Simulation summary

With r²SCAN, we obtain for Zn5Pr (P6/mmm) (remark: metallic, and in good metals electrons carry most of the heat) an electronic thermal conductivity by Wiedemann Franz at 300 K of 25 W/(m K), a bulk over shear modulus of 2.01, a longitudinal sound speed of 4.38 km/s, a transverse sound speed of 2.39 km/s, a mean sound speed of 2.67 km/s, a Debye temperature of 307 K and a minimum lattice thermal conductivity of 0.76 W/(m K).

With r²SCAN, we obtain for Sn3Co2Mn (Cmmm) (remark: metallic, and in good metals electrons carry most of the heat) an electronic thermal conductivity by Wiedemann Franz at 300 K (PBEsol) of 15 W/(m K), a bulk over shear modulus of 1.65, a longitudinal sound speed of 4.66 km/s, a transverse sound speed of 2.70 km/s, a mean sound speed of 3.00 km/s, a Debye temperature of 341 K and a minimum lattice thermal conductivity of 0.82 W/(m K).

Calculations on ZrMgSc2O (P4/mmm) with r²SCAN (remark: metallic, and in good metals electrons carry most of the heat) yield an electronic thermal conductivity by Wiedemann Franz at 300 K of 21 W/(m K), a bulk over shear modulus of 1.62, a longitudinal sound speed of 6.70 km/s, a transverse sound speed of 3.90 km/s, a mean sound speed of 4.33 km/s, a Debye temperature of 492 K and a minimum lattice thermal conductivity of 1.2 W/(m K).

With r2SCAN+rVV10, we obtain for Sc2SbTe (R-3m) (remark: metallic, and in good metals electrons carry most of the heat) an electronic thermal conductivity by Wiedemann Franz at 300 K (r2SCAN) of 30 W/(m K), a bulk over shear modulus of 1.67, a longitudinal sound speed of 4.73 km/s, a transverse sound speed of 2.73 km/s, a mean sound speed of 3.03 km/s, a Debye temperature of 308 K and a minimum lattice thermal conductivity of 0.66 W/(m K).

Calculations on Au2SrSi2 (I4/mmm) with r²SCAN (remark: metallic, and in good metals electrons carry most of the heat) yield an electronic thermal conductivity by Wiedemann Franz at 300 K of 44 W/(m K), a bulk over shear modulus of 3.98, a longitudinal sound speed of 3.53 km/s, a transverse sound speed of 1.53 km/s, a mean sound speed of 1.73 km/s, a Debye temperature of 188 K and a minimum lattice thermal conductivity of 0.49 W/(m K).

Calculations on Sc3Se2S2 (C2/m) with r²SCAN (remark: metallic, and in good metals electrons carry most of the heat) yield an electronic thermal conductivity by Wiedemann Franz at 300 K of 22 W/(m K), a bulk over shear modulus of 1.42, a longitudinal sound speed of 5.59 km/s, a transverse sound speed of 3.37 km/s, a mean sound speed of 3.72 km/s, a Debye temperature of 397 K and a minimum lattice thermal conductivity of 0.88 W/(m K).

Calculations on SnAuBa (Imm2) with r²SCAN (remark: metallic, and in good metals electrons carry most of the heat) yield an electronic thermal conductivity by Wiedemann Franz at 300 K of 13 W/(m K), a bulk over shear modulus of 1.82, a longitudinal sound speed of 3.09 km/s, a transverse sound speed of 1.74 km/s, a mean sound speed of 1.94 km/s, a Debye temperature of 187 K and a minimum lattice thermal conductivity of 0.38 W/(m K).

With r²SCAN, we obtain for InRuMg2 (Imm2) (remark: metallic, and in good metals electrons carry most of the heat) an electronic thermal conductivity by Wiedemann Franz at 300 K of 22 W/(m K), a bulk over shear modulus of 1.51, a longitudinal sound speed of 5.15 km/s, a transverse sound speed of 3.05 km/s, a mean sound speed of 3.38 km/s, a Debye temperature of 387 K and a minimum lattice thermal conductivity of 0.93 W/(m K).

With r²SCAN, we obtain for Pd2SrP2 (P4/mmm) (remark: metallic, and in good metals electrons carry most of the heat) an electronic thermal conductivity by Wiedemann Franz at 300 K of 25 W/(m K), a bulk over shear modulus of 2.31, a longitudinal sound speed of 4.83 km/s, a transverse sound speed of 2.53 km/s, a mean sound speed of 2.83 km/s, a Debye temperature of 322 K and a minimum lattice thermal conductivity of 0.81 W/(m K). Experimentally, Pd2SrP2 (I4/mmm) has a Debye temperature of 302 K (single crystal, calorimetric, relaxation calorimetry).

With r²SCAN, we obtain for SrRh2B2 (Fddd) (remark: metallic, and in good metals electrons carry most of the heat) an electronic thermal conductivity by Wiedemann Franz at 300 K of 20 W/(m K), a bulk over shear modulus of 2.41, a longitudinal sound speed of 5.83 km/s, a transverse sound speed of 3.01 km/s, a mean sound speed of 3.37 km/s, a Debye temperature of 406 K and a minimum lattice thermal conductivity of 1.1 W/(m K).

Calculations on Sr2CuN2 (I4/mmm) with r²SCAN (remark: metallic, and in good metals electrons carry most of the heat) yield an electronic thermal conductivity by Wiedemann Franz at 300 K of 22 W/(m K), a bulk over shear modulus of 2.09, a longitudinal sound speed of 5.04 km/s, a transverse sound speed of 2.73 km/s, a mean sound speed of 3.04 km/s, a Debye temperature of 344 K and a minimum lattice thermal conductivity of 0.84 W/(m K).

Calculations on AuAg2Y3 (P-3m1) with r²SCAN (remark: metallic, and in good metals electrons carry most of the heat) yield an electronic thermal conductivity by Wiedemann Franz at 300 K of 28 W/(m K), a bulk over shear modulus of 2.60, a longitudinal sound speed of 3.89 km/s, a transverse sound speed of 1.96 km/s, a mean sound speed of 2.20 km/s, a Debye temperature of 229 K and a minimum lattice thermal conductivity of 0.53 W/(m K).

With r²SCAN, we obtain for Ta4WMo (P4/mmm) (remark: metallic, and in good metals electrons carry most of the heat) an electronic thermal conductivity by Wiedemann Franz at 300 K of 57 W/(m K), a bulk over shear modulus of 3.88, a longitudinal sound speed of 4.35 km/s, a transverse sound speed of 1.91 km/s, a mean sound speed of 2.15 km/s, a Debye temperature of 248 K and a minimum lattice thermal conductivity of 0.68 W/(m K).

Calculations on Ti4SbAsN2 (P-6m2) with r²SCAN (remark: metallic, and in good metals electrons carry most of the heat) yield an electronic thermal conductivity by Wiedemann Franz at 300 K of 21 W/(m K), a bulk over shear modulus of 2.26, a longitudinal sound speed of 6.57 km/s, a transverse sound speed of 3.46 km/s, a mean sound speed of 3.87 km/s, a Debye temperature of 482 K and a minimum lattice thermal conductivity of 1.3 W/(m K).

Calculations on CaLaAl2Si2 (P-3m1) with r²SCAN (remark: metallic, and in good metals electrons carry most of the heat) yield an electronic thermal conductivity by Wiedemann Franz at 300 K of 13 W/(m K), a bulk over shear modulus of 1.35, a longitudinal sound speed of 6.17 km/s, a transverse sound speed of 3.77 km/s, a mean sound speed of 4.16 km/s, a Debye temperature of 437 K and a minimum lattice thermal conductivity of 0.95 W/(m K).

Calculations on SrRhGa6 (P4/mmm) with r²SCAN (remark: metallic, and in good metals electrons carry most of the heat) yield an electronic thermal conductivity by Wiedemann Franz at 300 K of 34 W/(m K), a bulk over shear modulus of 2.32, a longitudinal sound speed of 4.31 km/s, a transverse sound speed of 2.25 km/s, a mean sound speed of 2.52 km/s, a Debye temperature of 281 K and a minimum lattice thermal conductivity of 0.69 W/(m K).

Calculations on CuTiSi (Pnma) with r²SCAN (remark: metallic, and in good metals electrons carry most of the heat) yield an electronic thermal conductivity by Wiedemann Franz at 300 K of 17 W/(m K), a bulk over shear modulus of 1.92, a longitudinal sound speed of 6.94 km/s, a transverse sound speed of 3.85 km/s, a mean sound speed of 4.29 km/s, a Debye temperature of 535 K and a minimum lattice thermal conductivity of 1.4 W/(m K).

With r²SCAN, we obtain for Al5NiLa3 (P-62m) (remark: metallic, and in good metals electrons carry most of the heat) an electronic thermal conductivity by Wiedemann Franz at 300 K of 7.7 W/(m K), a bulk over shear modulus of 1.74, a longitudinal sound speed of 4.80 km/s, a transverse sound speed of 2.74 km/s, a mean sound speed of 3.04 km/s, a Debye temperature of 319 K and a minimum lattice thermal conductivity of 0.71 W/(m K).

Calculations on NbTaHf2C4 (P2/m) with r²SCAN (remark: metallic, and in good metals electrons carry most of the heat) yield an electronic thermal conductivity by Wiedemann Franz at 300 K of 37 W/(m K), a bulk over shear modulus of 1.34, a longitudinal sound speed of 6.91 km/s, a transverse sound speed of 4.23 km/s, a mean sound speed of 4.67 km/s, a Debye temperature of 611 K and a minimum lattice thermal conductivity of 1.7 W/(m K).

With r²SCAN, we obtain for MgZr4Rh (P4/mmm) (remark: metallic, and in good metals electrons carry most of the heat) an electronic thermal conductivity by Wiedemann Franz at 300 K of 16 W/(m K), a bulk over shear modulus of 2.48, a longitudinal sound speed of 4.60 km/s, a transverse sound speed of 2.35 km/s, a mean sound speed of 2.64 km/s, a Debye temperature of 283 K and a minimum lattice thermal conductivity of 0.67 W/(m K).

Calculations on Ti3HfN2 (Amm2) with r²SCAN (remark: metallic, and in good metals electrons carry most of the heat) yield an electronic thermal conductivity by Wiedemann Franz at 300 K of 26 W/(m K), a bulk over shear modulus of 1.87, a longitudinal sound speed of 6.96 km/s, a transverse sound speed of 3.89 km/s, a mean sound speed of 4.33 km/s, a Debye temperature of 547 K and a minimum lattice thermal conductivity of 1.5 W/(m K).

With r²SCAN, we obtain for Hf2NiAl3 (R-3m) (remark: metallic, and in good metals electrons carry most of the heat) an electronic thermal conductivity by Wiedemann Franz at 300 K of 26 W/(m K), a bulk over shear modulus of 1.35, a longitudinal sound speed of 5.72 km/s, a transverse sound speed of 3.50 km/s, a mean sound speed of 3.86 km/s, a Debye temperature of 455 K and a minimum lattice thermal conductivity of 1.1 W/(m K).

Calculations on In2ZnSc (P4/mmm) with r²SCAN (remark: metallic, and in good metals electrons carry most of the heat) yield an electronic thermal conductivity by Wiedemann Franz at 300 K of 72 W/(m K), a bulk over shear modulus of 1.56, a longitudinal sound speed of 4.46 km/s, a transverse sound speed of 2.62 km/s, a mean sound speed of 2.91 km/s, a Debye temperature of 318 K and a minimum lattice thermal conductivity of 0.73 W/(m K).

With r²SCAN, we obtain for Ga3Cu (Immm) (remark: metallic, and in good metals electrons carry most of the heat) an electronic thermal conductivity by Wiedemann Franz at 300 K of 58 W/(m K), a bulk over shear modulus of 2.70, a longitudinal sound speed of 4.17 km/s, a transverse sound speed of 2.08 km/s, a mean sound speed of 2.33 km/s, a Debye temperature of 272 K and a minimum lattice thermal conductivity of 0.71 W/(m K).

With r²SCAN, we obtain for Rh2KAs2 (I4/mmm) (remark: metallic, and in good metals electrons carry most of the heat) an electronic thermal conductivity by Wiedemann Franz at 300 K of 31 W/(m K), a bulk over shear modulus of 1.65, a longitudinal sound speed of 3.95 km/s, a transverse sound speed of 2.29 km/s, a mean sound speed of 2.54 km/s, a Debye temperature of 272 K and a minimum lattice thermal conductivity of 0.61 W/(m K).

With r²SCAN, we obtain for ZrGe (Cmcm) (remark: metallic, and in good metals electrons carry most of the heat) an electronic thermal conductivity by Wiedemann Franz at 300 K of 28 W/(m K), a bulk over shear modulus of 1.83, a longitudinal sound speed of 5.59 km/s, a transverse sound speed of 3.14 km/s, a mean sound speed of 3.50 km/s, a Debye temperature of 392 K and a minimum lattice thermal conductivity of 0.94 W/(m K).

Calculations on ZnPd5Se (P4/mmm) with r²SCAN (remark: metallic, and in good metals electrons carry most of the heat) yield an electronic thermal conductivity by Wiedemann Franz at 300 K of 25 W/(m K), a bulk over shear modulus of 2.92, a longitudinal sound speed of 4.65 km/s, a transverse sound speed of 2.25 km/s, a mean sound speed of 2.53 km/s, a Debye temperature of 301 K and a minimum lattice thermal conductivity of 0.81 W/(m K).

Calculations on In3AuIr2Y3 (P-62m) with r²SCAN (remark: metallic, and in good metals electrons carry most of the heat) yield an electronic thermal conductivity by Wiedemann Franz at 300 K of 17 W/(m K), a bulk over shear modulus of 3.40, a longitudinal sound speed of 3.87 km/s, a transverse sound speed of 1.78 km/s, a mean sound speed of 2.00 km/s, a Debye temperature of 214 K and a minimum lattice thermal conductivity of 0.53 W/(m K).

Calculations on CuSr2Ge3 (Fmmm) with r²SCAN (remark: metallic, and in good metals electrons carry most of the heat) yield an electronic thermal conductivity by Wiedemann Franz at 300 K of 13 W/(m K), a bulk over shear modulus of 1.27, a longitudinal sound speed of 4.75 km/s, a transverse sound speed of 2.94 km/s, a mean sound speed of 3.25 km/s, a Debye temperature of 336 K and a minimum lattice thermal conductivity of 0.71 W/(m K).

With r²SCAN, we obtain for AuPt7 (Fm-3m) (remark: metallic, and in good metals electrons carry most of the heat) an electronic thermal conductivity by Wiedemann Franz at 300 K of 59 W/(m K), a bulk over shear modulus of 4.78, a longitudinal sound speed of 3.96 km/s, a transverse sound speed of 1.60 km/s, a mean sound speed of 1.81 km/s, a Debye temperature of 216 K and a minimum lattice thermal conductivity of 0.64 W/(m K).

Calculations on Ti3P-type Nb3Si (P42/n) with r²SCAN (remark: metallic, and in good metals electrons carry most of the heat) yield an electronic thermal conductivity by Wiedemann Franz at 300 K (PBEsol) of 6.6 W/(m K), a bulk over shear modulus of 2.46, a longitudinal sound speed of 6.26 km/s, a transverse sound speed of 3.21 km/s, a mean sound speed of 3.60 km/s, a Debye temperature of 417 K and a minimum lattice thermal conductivity of 1.1 W/(m K). As measured, Nb3Si (A15, Pm-3n) has a Debye temperature of 310 K.

Calculations on Ga2Lu (Imma) with r²SCAN (remark: metallic, and in good metals electrons carry most of the heat) yield an electronic thermal conductivity by Wiedemann Franz at 300 K of 29 W/(m K), a bulk over shear modulus of 1.53, a longitudinal sound speed of 4.19 km/s, a transverse sound speed of 2.47 km/s, a mean sound speed of 2.74 km/s, a Debye temperature of 306 K and a minimum lattice thermal conductivity of 0.72 W/(m K).